First-principles data

GaAl2As3 (space group Cc), pH: 7 by a Pourbaix diagram (r²SCAN+rVV10, with tabulated energies of ions and oxides) => driving force to decompose in water at pH 7 and 0 V 1.30 eV per atom, share of its atoms other than O and H that dissolve or leave as gas at pH 7 and 0 V 0.00 %